{"formula": "indium aluminum nitride (In2AlN3)", "sg": "C2/m", "case": "using the Y2AlN3 cell parameters", "xc": "r2SCAN", "computed band gap [eV]": 0.22}
{"formula": "intermetallic LaMg2", "sg": "Fd-3m", "experiment": "band gap 0 eV (C15, a metal, no gap)", "xc": "LDA", "computed band gap [eV]": 0.00}
{"formula": "barium hexafluoronickelate(IV)", "sg": "R-3m", "xc": "HSE06", "computed band gap [eV]": 4.06}
{"formula": "rock-salt cadmium sulfide(110) surface", "sg": "Fm-3m", "case": "5.7 Å slab", "experiment": "bulk CdS (greenockite, P63mc): band gap 2.4 eV", "xc": "HSE06", "computed band gap [eV]": 0.00}
{"formula": "Mg2Si", "sg": "Fm-3m", "case": "-2.4% biaxial strain in the (001) plane", "experiment": "unstrained Mg2Si (Fm-3m): band gap 0.77 eV (extrapolated to 0 K)", "xc": "HSE06", "computed band gap [eV]": 0.42}
{"formula": "rubidium peroxide", "sg": "Immm", "xc": "HSE06", "computed band gap [eV]": 3.47}
{"formula": "alpha-quartz silica", "sg": "P3121", "experiment": "band gap 9.0 eV (quartz, approximate)", "xc": "PBEsol", "computed band gap [eV]": 5.66}
{"formula": "barium magnesium sulfide (BaMg3S4)", "sg": "Pm-3m", "xc": "PBE0@PBE", "computed band gap [eV]": 2.83}
{"formula": "calcium lanthanum selenide (CaLa2Se4)", "sg": "I-42d", "case": "using the CaLa2S4 cell parameters", "xc": "r2SCAN", "computed band gap [eV]": 1.88}
{"formula": "stannite-type Cu2ZnSiTe4", "experiment": "band gap 1.47 eV (tetragonal)", "xc": "HSEsol", "computed band gap [eV]": 1.08}
{"formula": "wurtzite ZnO", "sg": "P63mc", "case": "-1% biaxial strain in the (0001) plane", "experiment": "unstrained ZnO (wurtzite, P63mc): band gap 3.2 eV", "xc": "LDA", "computed band gap [eV]": 0.79}
{"formula": "TlPbP2Se6", "sg": "Pc", "xc": "r2SCAN", "computed band gap [eV]": 0.00}
{"formula": "wurtzite cobalt(II) oxide", "xc": "HSE06", "computed band gap [eV]": 2.22}
{"formula": "B32 lithium aluminide", "experiment": "band gap 0 eV (NaTl type, metallic, no gap)", "xc": "LDA (VWN)", "computed band gap [eV]": 0.00}
{"formula": "potassium indium chloride (KInCl2)", "sg": "Cmcm", "xc": "DD-r2SCANH with spin-orbit coupling", "computed band gap [eV]": 2.64}
{"formula": "cubic boron arsenide", "sg": "F-43m", "case": "external pressure of 10 GPa", "experiment": "BAs (F-43m) at ambient pressure: band gap 1.8 eV (approximate value)", "xc": "GW (G0W0 from PBE)", "computed band gap [eV]": 1.72}
{"formula": "ordered WS0.25Te1.75", "case": "nanosheet", "xc": "PBEsol", "computed band gap [eV]": 0.00}
{"formula": "CuAl4Sb3Te2", "sg": "I-4m2", "xc": "HSE06", "computed band gap [eV]": 1.57}
{"formula": "lanthanum yttrium niobium oxide (LaYNb2O8)", "sg": "C2", "xc": "PBEsol", "computed band gap [eV]": 3.54}
{"formula": "sodium zinc arsenide (NaZnAs)", "sg": "P4/nmm", "case": "-2.25% biaxial strain in (001), no Poisson relaxation", "xc": "HSE06@PBE", "computed band gap [eV]": 1.33}
{"formula": "Ba2YTaO6", "sg": "I4/m", "experiment": "Ba2YTaO6 (Fm-3m): band gap 4.6 eV (powder, diffuse reflectance)", "xc": "r2SCAN", "computed band gap [eV]": 4.10}
{"formula": "WMo2Te6", "sg": "R3m", "xc": "HSE06+D3", "computed band gap [eV]": 1.03}
{"formula": "intermetallic LiNi2Al", "sg": "Fm-3m", "xc": "r2SCAN", "computed band gap [eV]": 0.00}
{"formula": "calcium cyanamide", "sg": "R-3m", "case": "using the CdCN2 cell parameters", "xc": "PBE0@PBE", "computed band gap [eV]": 5.80}
{"formula": "sphalerite zinc telluride", "case": "external pressure of 1 GPa", "experiment": "ZnTe (F-43m) at ambient pressure: band gap 2.26 eV (298 K)", "xc": "GW (G0W0 from PBE)", "computed band gap [eV]": 2.38}
{"formula": "tetradymite-type Sb2Te2Se", "sg": "R-3m", "experiment": "band gap 0.34 eV (296 K, optical transmission)", "xc": "r2SCAN+rVV10", "computed band gap [eV]": 0.19}
{"formula": "lanthanum ruthenium iodide (La2RuI)", "sg": "P63/mmc", "xc": "r2SCAN+rVV10", "computed band gap [eV]": 0.00}
{"formula": "sodium yttrium selenide (NaYSe2)", "sg": "R-3m", "xc": "r2SCAN", "computed band gap [eV]": 2.29}
{"formula": "norsethite barium magnesium carbonate", "sg": "R-3m", "xc": "HSE06", "computed band gap [eV]": 6.03}
{"formula": "copper diphosphide", "sg": "P21/c", "experiment": "band gap 1.51 eV (optical absorption edge at room temperature)", "xc": "HSE06", "computed band gap [eV]": 1.53}
{"formula": "marshite (copper(I) iodide)", "experiment": "band gap 2.94 eV (300 K, direct)", "xc": "B3LYP", "computed band gap [eV]": 3.07}
{"formula": "Nb2C", "sg": "P-3m1", "experiment": "NbC0.5 (alloy, orthorhombic): band gap 0 eV (a metal, no gap)", "xc": "BLYP", "computed band gap [eV]": 0.00}